* K2Te (Fm-3m, no. 225), +2% isotropic strain within the (001) plane: PBE+D3 ΔE vs. the undeformed cell 2.273 meV/atom, average in-plane stress (tensile positive) 0.443 GPa
* SbVC2 (R3m, no. 160), sheet, 1 layer thick: PBE+D3(BJ) cleaving energy 0.44 J/m²
* CaCAs2 (R-3m, no. 166): HSE06@PBE calculated smallest direct gap 1.359 eV
* Ca2MnAlO5 (Pnma, no. 62): r²SCAN+U average volume per atom 12.0 Å³ per atom [measured: Ca2MnAlO5 (Ima2): volume 11.87 Å³/atom (diffraction)]
* CePd4Al8 (I4/mmm, no. 139): GGA-PBE formation energy per atom -0.69 eV atom⁻¹
* Pd5InAs (P4/mmm): r²SCAN intrinsic resistivity at 300 K 12.9 uOhm cm
* LiSb(CO3)2 (R-3): r²SCAN ε_elec from r2SCAN 3.90
* ZrIr2Cu (I4/mmm): r²SCAN theoretical density 14.66 g cm⁻³, E_compound − E_competing phases 149 meV/atom, cohesive energy 6.45 eV atom⁻¹, Fermi-level density of states 0.64 per eV per atom
* FeAs2 (Pnnm, no. 58), -1.5% uniaxial deformation along [100]: GGA-PBEsol longest As–neighbour distance in the first coordination sphere 2.489 Å, mean ε_trans 0.402 %
* cubic Mg2Si: SCAN minimum optical phonon frequency ω_min at the Γ point (imaginary modes negative) 267.9 cm-1
* CaNb3O6 (P6_322, no. 182): r²SCAN theoretical density 5.13 g cm⁻³, cohesive energy 6.69 eV atom⁻¹, Fermi-level density of states 0.304 per eV per atom
* beta-CrO(OH) (Pmn2_1, no. 31): a learned potential, quasi-harmonic to first order, on a structure that the potential relaxed and DFT didn't average linear thermal expansion coefficient at room temperature (machine-learning potential) 5.8 10⁻⁶/K, MLIP-predicted mean CLTE, 300 K to 1000 K 7.9 10⁻⁶/K, average Grüneisen parameter at room temperature from a machine-learning potential 1.11, α_V K_T (300 K, ML potential) 3.25 MPa/K, linear thermal expansion coefficient along the a axis at room temperature from a machine-learning potential 4.5 10⁻⁶/K, linear thermal expansion coefficient along the b axis at room temperature from a machine-learned potential 7.4 10⁻⁶/K [measured: linear thermal expansion coefficient 11 10⁻⁶/K (300 to 700 K, synchrotron X-ray diffraction)]
* La6PbBi (Fm-3m): linear response in r²SCAN electron-phonon coupling parameter λ_el-ph 1.45
* rock-salt PbS: LDA (remark: doubtful: the gap is so narrow that the bands may be crossed or inverted) calculated electronic band gap 0.06 eV [measured: band gap 0.41 eV (cubic, 298 K)]
* LiGaSnS4 (I-4, no. 82): r²SCAN+rVV10 orientation-averaged dn/dp 29.99 10⁻³ per GPa, maximum stress-optic constant C 34.94 per TPa, maximum M_2 (longitudinal acoustic mode) 31.57 10⁻¹⁵ s³/kg, max. Brillouin FOM (n⁷p²/ρv) 917 10⁻⁹ m² s/kg
* BaCeN2 (P6_3/mmc, no. 194): GGA-PBE magnetization M 0.00 μB per atom
* ZrGeSiS6 (P2, no. 3): HSE06@PBE calculated smallest direct gap 2.489 eV
* NaSrSb (Pnma): r²SCAN+rVV10 electron effective mass for density of states calculations 1.33 m_e, m*_e along the lightest axis 0.40 m_e, m*_e along the heaviest axis 1.39 m_e, CB to CB+1 separation ΔE at the CBM k-point 0.00 eV, density of states effective mass of holes m_dh 1.09 m_e, lowest hole effective mass in any crystal direction 0.44 m_e
* AuTa (P4/mmm, no. 123): GGA-PBE average volume per atom 17.5 Å³ per atom
* LaBi (Fm-3m, no. 225): GGA-PBEsol average volume per atom 35.2 Å³ per atom
* Pd3O4 (Pm-3n, no. 223): GGA-PBE shear modulus 41 GPa, modulus of elasticity in tension 113 GPa
* Pb3Sb2 (R-3m, no. 166): PBEsol with the coupling to phonons Sommerfeld coefficient 4.68 mJ/(mol K²)
* SrCaSeCl2 (P3m1, no. 156): r²SCAN+rVV10 calculated min. direct gap 4.26 eV
* PaO2F (P-3m1, no. 164): GGA-PBE theoretical density 8.21 g cm⁻³, E_compound − E_competing phases -26 meV/atom, cohesive energy 7.24 eV atom⁻¹